Q: What does G0W0+BSE give for SiBr2Cl (#12)?
A: The binding energy of the lowest direct exciton is 1.500 eV, the energy of the lowest bright exciton is 5.803 eV and the refractive index at 589 nm with excitons is 1.726.

Q: What does G0W0+BSE give for NaNCO (R3m)?
A: The binding energy of the lowest direct exciton is 2.355 eV, the energy of the lowest bright exciton is 5.993 eV and the refractive index at 589 nm with excitons is 1.484.
When NaNCO (R3m) is measured, the refractive index is 1.627 (F5_1 type, at 589 nm, along c).

Q: What does HSE06+BSE give for ZrSiO4 (I41/amd) (+1% biaxial strain in the (110) plane)?
A: The binding energy of the lowest direct exciton is 0.898 eV, the energy of the lowest bright exciton is 5.840 eV and the refractive index at 589 nm with excitons is 2.039.
As measured, unstrained ZrSiO4 (zircon, I41/amd) has a refractive index of 1.95 (average).

Task: estimate the HSE06+BSE result for CsTlZrBr6 (R3).
Answer: binding energy of the lowest direct exciton 1.112 eV, energy of the lowest bright exciton 2.939 eV and refractive index at 589 nm with excitons 2.278

Q: What does HSE06+BSE give for fcc Ar (#225)?
A: The binding energy of the lowest direct exciton is 2.472 eV, the energy of the lowest bright exciton is 7.723 eV, the onset of strong absorption (10 per μm) is 7.488 eV, the reflectance at 589 nm is 2.719 %, the refractive index at 589 nm is 1.395 and the refractive index at 193 nm is 1.608.
Experiment gives it an exciton binding energy of 2.1 eV (solid, single crystal, n=1 Frenkel exciton) and a refractive index of 1.29 (solid, at 488 nm, 60 K).

Q: What does HSE06+BSE give for KF (#225) ((111) in-plane biaxial strain of -0.8%)?
A: The binding energy of the lowest direct exciton is 1.672 eV, the energy of the lowest bright exciton is 6.456 eV and the refractive index at 589 nm with excitons is 1.482.
Experiment gives unstrained KF (Fm-3m) an exciton binding energy of 0.9 eV. Experiment gives unstrained KF (cubic, Fm-3m) a refractive index of 1.363 (at 589 nm, 298 K).

Q: What does HSE06+BSE give for ScO2 (#12) ((001) biaxial strain, ε_∥ = +2.4%, ε_⊥ = 0)?
A: The binding energy of the lowest direct exciton is 0.858 eV, the energy of the lowest bright exciton is 4.423 eV and the refractive index at 589 nm with excitons is 2.210.

Q: What does G0W0+BSE give for ScRbO2 (#194)?
A: The binding energy of the lowest direct exciton is 0.594 eV and the refractive index at 589 nm with excitons is 2.025.

Task: estimate the HSE06+BSE result for CsMgBeBr5 (P1).
Answer: binding energy of the lowest direct exciton 0.804 eV, energy of the lowest bright exciton 4.778 eV and refractive index at 589 nm with excitons 1.842

Q: What does HSE06+BSE give for LaScAg2F8 (I4/mmm) (remark: doubtful)?
A: The binding energy of the lowest direct exciton is 1.702 eV and the refractive index at 589 nm with excitons is 1.638.

Q: What does HSE06+BSE give for anticotunnite Li2O (+1.5% uniaxial strain parallel to [001])?
A: The binding energy of the lowest direct exciton is 0.937 eV, the energy of the lowest bright exciton is 6.458 eV and the refractive index at 589 nm with excitons is 1.810.
As measured, unstrained Li2O (Fm-3m) has a refractive index of 1.644 (at 589 nm, handbook value).

Q: What does HSE06+BSE give for LiH2I (#11) (remark: doubtful: the k-points may have missed a band edge, or a crossing of bands)?
A: The binding energy of the lowest direct exciton is 1.188 eV.